Calculated properties

## MgHf4Ir5 (P4/mmm)
r²SCAN results
atomic volume: 17.0 Å³ per atom

## monoclinic O12 P3 Ti1 V1 Zn1 (Cc, no. 9)
r2SCAN+U results
effective mass of electrons: 34.00 m0

## Cmc21 SrBi2Ta2O9(100) on P63/mmc CuAlO2(10-10)
r2SCAN+rVV10 with HSE06 band edges results
valence band offset of the film with respect to the substrate: -1.88 eV
conduction band offset of the film with respect to the substrate: -1.64 eV

## tetragonal Ca1 Rh1 Sn5 (P4/mmm, no. 123)
r²SCAN results
principal component of the electric field gradient at the calcium site: 1.07 ×10²¹ V/m²
asymmetry parameter of the electric field gradient at Ca: 0.00
Ca quadrupolar coupling magnitude: 1.06 MHz
Ca NQR frequency ν_NQR (highest line): 0.226 MHz
principal component of the electric field gradient at the rhodium site: 2.31 ×10²¹ V/m²
asymmetry parameter of the electric field gradient at Rh: 0.00

## γ-silver sulfide iodide
r²SCAN results
Pugh's ratio B/G: 4.30
compressional wave velocity: 3.02 km s⁻¹
shear wave velocity: 1.27 km s⁻¹
average sound velocity: 1.44 km s⁻¹
Debye characteristic temperature: 149 K
κL,min: 0.38 W/m-K

## hexagonal Ru1 Sc1 Si1 (P-62m, no. 189)
LDA results
calculated band gap: 0.00 eV
expt.: Ru1 Sc1 Si1 (Pnma): band gap 0 eV (a metal, no gap)

## Si0.66Al0.22Ca0.12O0.85N0.61 glass
r2SCAN with HSE06's shift results
remark: a learned potential made the glass
calculated optical band gap Eg from the Tauc plot: 5.25 eV
optical constant n at 633 nm: 1.776

## trigonal P1 Rh1 Ti1 (P31m, no. 157)
GGA-PBEsol results
D(E) averaged from about 0.4 eV below to about 0.4 eV above EF: 0.663 states/eV per atom

## orthorhombic As2 Ge1 K2 (Ibam, no. 72), T/K = 300
r2SCAN+rVV10 results
median free path of the heat carriers: 17 nm
median phonon group velocity (heat-carrying modes): 2.0 km s⁻¹
median phonon scattering time for heat-carrying modes: 6.6 ps

## cubic Fe2 K9 S7 (P213, no. 198)
r2SCAN+rVV10 results
stiffness matrix element C11: 43.1 GPa
stiffness matrix element C12: 16.8 GPa
stiffness matrix element C44: 11.3 GPa

## GaN covered by amorphous Si0.9Ba0.1O1.63N0.18
r²SCAN results
remark: a learned potential made the glass
ρ (insulator): 2.683 g/cm3
electronic dielectric constant of the gate insulator: 2.407

## Ba2Pd6GaAl (R-3m)
r²SCAN results
product of resistivity and electron mean free path along the least favourable axis: 883 ×10⁻¹⁶ Ω m²